Ti$_4$GeC$_2$S (Amm2) by PBEsol+DMFT -> Sommerfeld coefficient 9.168 mJ/(mol K²)
InFe$_2$Ti (P4/mmm) by PBEsol+DMFT -> Sommerfeld coefficient 33.064 mJ/(mol K²)
NbSnPb$_2$O$_6$ (R3m) by PBEsol+DMFT -> Sommerfeld coefficient 12.82 mJ/(mol K²)
ZrTi$_4$N$_4$ (I4/m), ε$_{biax}$ = -4.5% in the (001) plane by PBEsol+DMFT -> Sommerfeld coefficient 11.574 mJ/(mol K²)
chromium diboride (CrB2) (R$\bar{3}$m) by PBEsol+DMFT -> Sommerfeld coefficient 3.453 mJ/(mol K²); vs measured: CrB2 (P6/mmm): Sommerfeld coefficient 12.99 mJ/(mol K²) (at a low temperature, from the heat capacity, on a single crystal)
Ru$_3$Fe (I4/mmm) by PBEsol+DMFT -> Sommerfeld coefficient 18.684 mJ/(mol K²)
LaCuO3 (R-3c) by PBEsol+DMFT -> Sommerfeld coefficient 3.680 mJ/(mol K²)
MoVP$_2$ (P$\bar{3}$m1), (10$\bar{1}$0) slab, slab thickness = 8.1 Å by PBEsol+DMFT -> Sommerfeld coefficient 11.264 mJ/(mol K²)
cobalt (Co) (P6/mmm), (0001) slab, slab thickness = 6.4 Å by PBEsol+DMFT -> Sommerfeld coefficient 20.14 mJ/(mol K²)
B20 chromium monogermanide (CrGe), external pressure of 6 GPa by PBEsol+DMFT -> Sommerfeld coefficient 11.548 mJ/(mol K²)
CuNiP$_2$ (P$\bar{3}$m1) by PBEsol+DMFT -> Sommerfeld coefficient 3.296 mJ/(mol K²)
Nb$_2$TaC (Cmmm) by PBEsol+DMFT -> Sommerfeld coefficient 5.620 mJ/(mol K²)